Computed values

PBEsol gives cubic MgHg<sub>3</sub> in Pm-3m an ω<sub>ln</sub> of 4.4 meV, an intrinsic London penetration depth of 33 nm, a coherence length ξ of the defect-free superconductor of 393 nm, a superconducting gap variation over the Fermi surface of 26 % and an electron–phonon coupling constant times mean square phonon energy of 48 meV².
r2SCAN predicts that rhombohedral Li<sub>2</sub>Mg<sub>2</sub>In in R3m has a flat-surface solar absorptance of 32 %, a LSPR quality factor −ε′/ε″ (λ = 250 nm) of 2.91, a reflectance R at λ = 250 nm of 78 % and a visible light transmittance of a film 10 nm thick of 17 %.
PBE gives cubic Cu<sub>4</sub>ICl<sub>3</sub> in P-43m a polycrystalline longitudinal sound velocity of 3.635 km/s, a transverse elastic wave velocity in the polycrystal of 1.591 km/s and a Debye temperature from elastic constants of 190.8 K.
r2SCAN predicts that tetragonal ScRh<sub>4</sub>PtP in P4/mmm has a flat-surface solar absorptance of 40 %, a LSPR quality factor −ε′/ε″ (λ = 450 nm) of 0.00, a reflectance R at λ = 450 nm of 56 % and a ΔR between polarizations at 450 nm of 10 points.
PBE gives AlB2-type ZrB<sub>2</sub> a N(E) within ~0.2 eV of E<sub>F</sub> of 0.099 states/eV per atom.
Experiment gives NaN3 (R-3m) a = 3.646, c = 15.223 Å (diffraction) and a density of 1.846 g/cm³ (hexagonal, 293 K). PBEsol gives rhombohedral NaN<sub>3</sub> an a-axis lattice constant of 3.637 Å, a c of 15.26 Å, a ρ<sub>calc</sub> of 1.853 g/cc and a ⟨d<sub>NN</sub>⟩ of 1.513 Å.
r2SCAN predicts that monoclinic Na<sub>5</sub>Zr<sub>2</sub>F<sub>13</sub> in C2/m has a modulus of rigidity of 23.5 GPa and a modulus of elasticity in tension of 61 GPa.
rSCAN gives rhombohedral Mg<sub>2</sub>SiGeO<sub>6</sub> in R3 an electron effective mass of 0.42 mₑ.
PBE+U gives La2MgNiO6 in R-3 a ρ<sub>calc</sub> of 6.46 g/cc.
PET-OMat, harmonic (on a structure that the potential relaxed and DFT didn't) gives orthorhombic MgFeSiO<sub>4</sub> in Imma (element: Si) a lowest zone-center optical phonon frequency (MLIP, imaginary shown as negative) of 165 1/cm, a maximum phonon frequency at Γ from a machine-learned interatomic potential (no NAC) of 806 1/cm, a lowest vibrational wavenumber among modes that double the unit cell (machine-learned force field, negative when imaginary) of 136 1/cm, a largest imaginary phonon frequency from a machine-learning potential (given as negative, 0 if none) of 0 1/cm, a highest phonon wavenumber calculated with a machine-learning force field of 962 1/cm and an average phonon frequency from a machine-learning interatomic potential of 423 1/cm.
a hybrid's calculation of manganese's light (HSE06 ΔSCF on r2SCAN+U's structure, scaled to measurement) gives orthorhombic BiCd<sub>2</sub>O<sub>2</sub>(PO<sub>4</sub>) in Pnma a Mn²⁺ photoluminescence (PL) energy of 1.52 eV.
r2SCAN gives LiB in P6/mmm a volume of 12.5 Å³/atom.
r2SCAN+rVV10 gives B5PSe2S2 in P3m1 a ρ<sub>calc</sub> of 3.56 g/cc, a formation energy ΔE<sub>cp</sub> relative to the most competing phases of 52 meV/atom and a cohesive energy per atom of 4.98 eV per atom.
r2SCAN predicts that KBePdF5 in C2/c has a formation energy of -2.61 eV per atom.
In experiments on Mn2B (I4/mcm), the formation enthalpy is -91.6 kJ/mol (tetragonal, 298 K). r2SCAN predicts that Mn2B in I4/mcm (remark: doubtful: it includes the strain energy of another functional's geometry) has a formation energy of -0.13 eV per atom.
r2SCAN gives rhombohedral PdPtF<sub>6</sub> in R-3 a Wulff shape elongation of 1.15, an equilibrium crystal shape (ECS) flatness of 1, a dominant facet family's share of the equilibrium crystal shape (ECS) area of 99 %, a weighted surface energy of the Wulff shape of 0.45 J m⁻², an E<sub>f</sub> of a 5 nm nanoparticle of -1.469 eV per atom and a particle sphericity from the Wulff construction of 0.81.